DFT results

TiNbB4 (space group Immm); DFT-r2SCAN; N(EF) 0.24 per eV per atom
copper aluminum tin sulfide CuAlSnS4 (space group Imma, No. 74); DFT-r2SCAN; Cu rms displacement from equilibrium along a, ⟨u_a²⟩^(1/2), at 298 K 0.110 angstrom; root mean square displacement (RMSD) of Cu along the crystallographic b axis at 298 K 0.107 angstrom; root mean square atomic displacement (Cu, ∥ c, 298 K) 0.108 angstrom; Al rms displacement from equilibrium along a, ⟨u_a²⟩^(1/2), at 298 K 0.084 angstrom; root mean square displacement (RMSD) of Al along the crystallographic b axis at 298 K 0.092 angstrom; root mean square atomic displacement (Al, ∥ c, 298 K) 0.087 angstrom
Nd(OH)2Cl (space group P21/m), electrons; DFT-HSE06; thermoelectric power at 600 K and a carrier density of 1e+18 cm⁻³ -578 μV/K; thermoelectric power at 600 K and a carrier density of 1e+19 cm⁻³ -381 μV/K; thermoelectric power at 600 K and a carrier density of 1e+20 cm⁻³ -196 μV/K; thermoelectric power at 600 K and a carrier density of 1e+21 cm⁻³ -74 μV/K
uranium ruthenium boride URu3B2 (space group P6/mmm, No. 191); DFT-r2SCAN; Ru–B nearest-neighbor distance 2.17 angstrom; U–U nearest-neighbor distance 2.98 angstrom
indium sulfide InS (space group P63/mmc, No. 194), pressure: 4 GPa; HSE06+D3; calculated lowest direct bandgap 1.900 eV; mh* (harmonic average over directions) 0.352 m_e [experiment: InS (orthorhombic, Pnnm) at ambient pressure: smallest direct gap 2.58 eV (single crystal, 10 K, optical absorption)]
calcium indium tin telluride CaInSn2Te4 (space group P2/m, No. 10); r2SCAN+rVV10; elastic tensor component C11 68.9 GPa; elastic tensor component C12 27.1 GPa; elastic tensor component C13 36.9 GPa; elastic tensor component C22 70.6 GPa; elastic tensor component C23 36.6 GPa; elastic tensor component C33 65.3 GPa
Hf2VS3Se3 (space group Cm, No. 8), isolated sheet, 1-layer; HSE06+D3(BJ); surface ionization potential 6.1 eV
Ca6As2PCl3 (space group C2/m); r2SCAN+rVV10; energy above the ground-state hull 29 meV per atom; cohesive energy (E_coh) 4.19 eV atom⁻¹; D_calc 2.83 g/cc
Rh4Ni5 intermetallic, (100)-oriented film, approx. thickness: 8 Å, orientation: {110} (parent cubic basis); DFT-PBEsol; calculated band-gap energy 0.0 eV
TaNbNi intermetallic (space group Ima2, No. 46); DFT-r2SCAN; elastic tensor component C11 364 GPa; elastic tensor component C12 142 GPa; elastic tensor component C13 142 GPa; elastic tensor component C22 323 GPa; elastic tensor component C23 189 GPa; elastic tensor component C33 323 GPa
titanium nitride TiN, biaxial ε∥ = -2%, (111) plane; LAK; mean atomic volume 10 Å³ per atom [experiment: unstrained TiN (Fm-3m): volume 9.51 Å³/atom (diffraction)]
strontium niobium oxide SrNb4O11 (space group P6322, No. 182), vacant Sr site, growth conditions giving the lowest defect formation energy; r2SCAN with HSE06 band edges (remark: further charges may be stable); defect formation energy with EF halfway between the VBM and CBM 1.64 eV
BiSiTe3 (space group R-3), at 300 K; r2SCAN+rVV10; κ-weighted median phonon group velocity for transport along the least conductive direction 0.84 km s⁻¹; median lifetime of phonons carrying heat along the worst-conducting direction 58 ps
Ca4Bi2O9 (space group P-3c1), neutral Ca vacancy, site 4d at 1/3 2/3 0.31, Ca-rich; DFT-r2SCAN; change in net magnetic moment 0.0 μ_B
α-MoSi2 (space group I4/mmm, No. 139); DFT-r2SCAN; average linear CTE at 1000 K 7.9 ppm/K; average linear CTE at 1300 K 7.9 ppm/K
orthorhombic Sr2Si (space group Pnma), interstitial H, in the growth that favours it most; r2SCAN with HSE06 band edges; defect formation energy with EF halfway between the VBM and CBM 0.67 eV